Calculated properties

crystal	space group	theory	volume [Å³ per atom]	measured
hexagonal HfZrCSe	No. 186	GGA-PBEsol	15.7	-
orthorhombic NbSbO₄	No. 33	r²SCAN	13.6	volume 13.47 Å³/atom (diffraction)
rhombohedral Cr₂PdC	No. 160	r²SCAN	12.0	-
trigonal indium sulfide bromide	No. 156	rev-vdW-DF2	26.3	-
orthorhombic Cs₂AgCl	No. 63	DFT-LDA	38.3	-
monoclinic SrMnNiGe₂	No. 5	r2SCAN+rVV10	18.8	-
TaCuSi	Pnma	r²SCAN	13.8	-
monoclinic Y₃Au₄Ga₂	No. 12	r²SCAN	20.9	-